First-principles data

Ag2CuCoO4 (P2/m)
functional: r²SCAN+U
m*h,b: 0.60 m_0
effective mass of holes in the c direction: 1.1 m_0

rhombohedral InAl5N4As2 (R3, #146), neutral missing As atom (next to 3 Al and 1 In), supercell of 48 atoms
functional: DFT (PBEsol)
net spin magnetization integrated over the cell: 1 Bohr magnetons
largest atomic spin magnetic moment: 0.178 Bohr magnetons

cubic Pu2Zr2O7 (Fd-3m, #227)
functional: r2SCAN meta-GGA
m*_DOS (electrons): 6.2 m_0
Nc at 300 K: 3.8e+20 cm⁻³
energy separation to the next conduction band of the same spin: 0.09 eV
E_CBM(opposite spin) − E_CBM: 0.27 eV
hole eff. mass: 9.4 m_0
valence-band density-of-states effective mass: 7.2 m_0

monoclinic Y3IrC4 (C2/m, #12)
functional: r2SCAN meta-GGA
bare conduction-electron plasma energy Ep: 2.92 eV
lowest bare plasma energy over all polarisations: 2.01 eV
lowest plasmon frequency: 14.82 eV
−Re(ε)/Im(ε) at a wavelength of 633 nm: 0.13
total solar absorptance of an opaque surface: 50 %
T_lum (film thickness 10 nm): 37 %

monoclinic Ni8RuRh2 (C2/m, #12)
functional: r2SCAN meta-GGA
magnetic moment on the ruthenium atom: 1.40 Bohr magnetons
magnetic moment on the rhodium atom: 0.82 Bohr magnetons

MgF2 (I41/amd)
functional: r²SCAN+rVV10
total magnetic moment per atom: 0.0 Bohr magnetons per atom

Eu2BiFeO7 (Imma)
functional: r²SCAN+U
principal EFG component Vzz at the Bi site: 28.4 ×10²¹ V/m²
Bi quadrupolar asymmetry parameter ηQ: 0.39
abs(CQ) for Bi: 290 MHz
highest Bi NQR frequency: 47.7 MHz
principal EFG component Vzz at the Fe site: 4.08 ×10²¹ V/m²
Fe quadrupolar asymmetry parameter ηQ: 0.72

triclinic K2LiIF6 (P-1, #2)
functional: r2SCAN meta-GGA
mean atomic volume: 17 Å3/atom

TiNi5 (Cmmm)
functional: r2SCAN meta-GGA
mean atomic volume: 11 Å3/atom

orthorhombic Rb2PbTe2 (Ibam, #72), (001) biaxial strain, ε = +0.75%
functional: DFT (PBEsol)
hole effective mass (harmonic mean over directions): 1.649 m_0
elastic strain energy: 0.410 meV atom⁻¹
mean biaxial stress (tension positive): 0.202 GPa

NaRu2O4 (Pnma)
functional: r2SCAN meta-GGA
total magnetic moment per atom: 0.0 Bohr magnetons per atom

orthorhombic Ca6GaSi2 (Immm, #71)
functional: r2SCAN meta-GGA
partial DOS of Ca 3d states at EF per eV and Ca atom: 0.42
partial DOS of Ga 4s states at EF per eV and Ga atom: 0.011
partial DOS of Ga 4p states at EF per eV and Ga atom: 0.85
partial DOS of Si 3p states at EF per eV and Si atom: 0.37

Cd2(OH)3Cl (Pnma)
functional: r2SCAN meta-GGA
m*h,b: 1.5 m_0
effective mass of holes in the c direction: 2.8 m_0
a-axis hole mass mh,a: 6.5 m_0

trigonal RbNaPtCl6 (P312, #149)
functional: r²SCAN+rVV10
Pt–Cl nearest-neighbor distance: 2.33 Å
Na–Cl nearest-neighbor distance: 2.74 Å
Rb–Cl nearest-neighbor distance: 3.23 Å

InSb2Se4Br (C2/m)
functional: r²SCANh
calculated band gap: 1.8 eV
observed: band gap = 1.35 eV (UV-vis diffuse reflectance)

cubic Tl2BaO4 (Fd-3m, #227)
functional: HSE06 hybrid DFT
calculated band gap: 1.8 eV